Computed values

crystal; symmetry; method; result; experimental value
ReTe2; P-1, no. 2; rev-vdW-DF2; theoretical E_g^dir 0.60 eV; -
GaI2Br; P2_1/c, no. 14; HSE06 hybrid DFT; theoretical E_g^dir 3.73 eV; -
Cs2SnI4; Cmce, no. 64; HSE06 hybrid DFT; theoretical E_g^dir 1.33 eV; -
GeH2·NH3·H2O; P2_1/c, no. 14; HSE06 hybrid DFT; theoretical E_g^dir 3.80 eV; -
VF2; Pa-3, no. 205; r²SCAN+U+rVV10; theoretical E_g^dir 2.90 eV; -
Cu5ScSe4; I-4, no. 82; HSE06 hybrid DFT; theoretical E_g^dir 1.90 eV; -
AgInSiTe4; I-4, no. 82; HSE06 hybrid DFT; theoretical E_g^dir 2.09 eV; -
Cs3NiCl5; C2/m; r²SCAN+U; theoretical E_g^dir 3.04 eV; -
InGeTe3; R-3, no. 148; HSE06 hybrid DFT; "theoretical E_g^dir 1.28 eV; theoretical band-gap energy (incl. SOC) 0.95 eV"; -
PbSb2O6; P-31m; HSE06 hybrid DFT; "theoretical E_g^dir 3.86 eV; ρ_calc 6.84 g/cm3; formation energy ΔE_cp relative to the most competing phases -108 meV atom⁻¹"; -
Ca3PI3; Pm-3m; HSE06 hybrid DFT; theoretical E_g^dir 2.10 eV; -
β-ZrNCl; -; HSE06 hybrid DFT; theoretical E_g^dir 3.17 eV; smallest direct gap = 3.4 eV (at an unstated temperature, by optical absorption)